Simulation summary

BeZn2P2 [P42/nmc]; r2SCAN+rVV10; heat of formation -0.2 eV per atom
B32 GaLi; PBE; heat of formation -0.3 eV per atom [measured: formation enthalpy = -69 kJ/mol (by direct reaction calorimetry)]
ilmenite-type ZnSiO3; r2SCAN; heat of formation -2.4 eV per atom [measured: ZnSiO3 (phase not stated): formation enthalpy = -1263 kJ/mol (298 K)]
Zr2AsSe [R-3m]; r2SCAN; heat of formation -1.3 eV per atom
Ba3LaFeO5 [R3m]; r2SCAN+U; heat of formation -2.7 eV per atom
platinum indium arsenide Pt5InAs [P4/mmm]; r2SCAN; heat of formation -0.4 eV per atom
Sr-Tb-Al compound SrTbAl4 [R-3m]; BEEF-vdW; heat of formation -0.4 eV per atom
wurtzite BeO [P63mc]; TPSS; heat of formation -2.8 eV per atom [measured: formation enthalpy = -143.1 kcal/mol, or -3.103 eV/atom (298 K)]